ZnGeBr6 in R3
functional: DFT-LDA
electron effective mass: 0.45 electron masses

AcCuS2 in Pnma, gap: HSE06, wavelength: 589, thickness: 500
functional: r2SCAN with independent particles and HSE06's gap
electronic permittivity by independent particles: 7.02

rhombohedral ordered In0.5Sc0.5N in R3m, No. 160
functional: optB86b-vdW
calculated band gap: 1.32 eV

MnCoSi in Ima2, transition: Curie
functional: PBE force theorem
Curie-Weiss temperature by the force theorem: 912 K
magnon bandwidth by the force theorem: 553 meV
spin-wave stiffness by the force theorem: 285 meV Å²

zinc blende AlAs in F-43m, No. 216
functional: GGA-PBEsol
shear modulus (Hill average): 39.75 GPa
Young's modulus (Hill average): 100.7 GPa
elastic constant C11: 107.7 GPa
elastic constant C12: 54.16 GPa
elastic constant C44: 51.79 GPa
experiment: shear modulus = 42.4 GPa, Young's modulus = 116 GPa, C11 = 120 GPa, C12 = 57.5 GPa (zincblende), C44 = 57.2 GPa (zinc blende, 300 K)

cubic Al1 Ca3 in Fm-3m, No. 225
functional: r2SCAN meta-GGA
density: 1.96 g/cm³
energy above competing phases: 115 meV/atom
cohesive energy: 2.51 eV/atom
states at Fermi level: 0.79 per eV per atom
experiment: Al1 Ca3 (amorphous): density = 1.8 g/cm³

rhombohedral B2 O4 Sr1 in R-3, No. 148
functional: r2SCAN+rVV10
density: 3.07 g/cm³
energy above competing phases: 82 meV/atom
cohesive energy: 6.60 eV/atom

BSb, sheet, +1% biaxial strain in its plane
functional: r2SCAN meta-GGA
lowest optical phonon at the zone centre (negative if imaginary): 115.8 cm⁻¹

tetragonal Ba3 Pt2 in P4/mbm, No. 127
functional: r2SCAN meta-GGA
density: 8.12 g/cm³
energy above competing phases: 71 meV/atom
cohesive energy: 4.21 eV/atom
states at Fermi level: 0.36 per eV per atom

rhombohedral Sb in R-3m, -1% biaxial strain in the (10-10) plane
functional: WC
remark: doubtful
density of states within about 0.2 eV of the Fermi level: 0.090 states/eV per atom

rhombohedral Mn6 P2 Se3 in R3m, No. 160
functional: r2SCAN meta-GGA
density: 5.20 g/cm³
energy above competing phases: 28 meV/atom
cohesive energy: 3.80 eV/atom

Ta2RuAl in I4/mmm
functional: r2SCAN meta-GGA
resistivity times mean free path, ρλ (in the basal plane): 7.208 10⁻¹⁶ Ω m²
resistivity times mean free path, ρλ (along c): 8.383 10⁻¹⁶ Ω m²

FrMgF3 in Pm-3m
functional: HSE06 hybrid DFT
static dielectric constant: 11.4

Lu(BF4)F2 in P-4m2
functional: r2SCAN, of the electrons alone, at long wavelengths
refractive index: 1.396
birefringence: 0.017

rhombohedral Ag1 Bi1 P2 Se6 in R-3, No. 148, two-dimensional structure, 2-layer
functional: PET-OMat-S+D3(BJ) (machine-learned potential)
cleavage energy: 0.37 J/m²

hexagonal Cl6 Eu2 Sr1 in P-62m, No. 189
functional: r2SCAN meta-GGA
density: 4.44 g/cm³
energy above competing phases: 14 meV/atom
cohesive energy: 4.32 eV/atom

orthorhombic Au1 S2 Tl1 in Pmmm, No. 47
functional: HSEsol
density: 7.76 g/cm³

hexagonal Mn2 Sb1 Sn1 in P-6m2, No. 187
functional: r2SCAN meta-GGA
calculated band gap: 0.00 eV

trigonal Fe2 H4 Mg3 O8 in P-3m1, No. 164
functional: r2SCAN+rVV10
density: 3.32 g/cm³
energy above competing phases: 51 meV/atom
cohesive energy: 4.73 eV/atom

orthorhombic ordered CuIn0.5Al0.5O2 in Pnnm, No. 58
functional: MACE-MPA-0+D3(BJ) (machine-learned potential)
formation energy: -1.69 eV per atom

rhombohedral Sc1 Te2 Tl1 in R-3m, No. 166
functional: r2SCAN+rVV10
density: 6.73 g/cm³
energy above competing phases: -50 meV/atom
cohesive energy: 3.97 eV/atom

LaZn2 in Imma
functional: GGA-PBE
volume: 22.6 Å³ per atom
experiment: volume = 23.00 Å³/atom (diffraction)

triclinic Rb2 S5 Tl8 in P1, No. 1
functional: r2SCAN+rVV10
density: 7.24 g/cm³
cohesive energy: 2.97 eV/atom

RuO2 in P42/mnm
functional: r2SCAN meta-GGA
largest atomic moment: 0.75 μB
magnetisation: 0.00 T
lead of parallel spins over the best other order: -31 meV per magnetic atom

orthorhombic CrVO4 in Cmcm, transition: Néel
functional: r2SCAN+U fit to orders
mean-field Néel temperature by the fit to orders: 41 K
Curie-Weiss temperature by the fit to orders: -28 K
magnon bandwidth by the fit to orders: 11 meV
magnon speed by the fit to orders: 2.6 km/s

TiAl3-type Pd3In in I4/mmm, No. 139
functional: r2SCAN with the coupling to phonons
Sommerfeld coefficient γ in r2SCAN: 3.67 mJ/(mol K²)

Cd2MgS3 in P3m1
functional: GGA-PBEsol
volume: 24.0 Å³ per atom

AcTe in Pm-3m
functional: GGA-PBE
largest atomic moment: 0.13 μB
magnetisation: 0.05 T
size of the spin polarisation at Fermi level: 2 %
lead of parallel spins over the best other order: 9 meV per magnetic atom

orthorhombic B1 Gd1 Ge1 Re4 in Cmmm, No. 65
functional: r2SCAN meta-GGA
bulk modulus: 241 GPa

tetragonal F1 K1 O2 Tc1 in P4/mmm, No. 123
functional: r2SCAN+rVV10
density: 4.91 g/cm³
cohesive energy: 4.88 eV/atom
states at Fermi level: 0.208 per eV per atom

MnAlSi in Fdd2
functional: r2SCAN meta-GGA
formation energy: -0.26 eV per atom

monoclinic O1 S7 in P21, No. 4
functional: r2SCAN+D4
formation energy: -0.13 eV per atom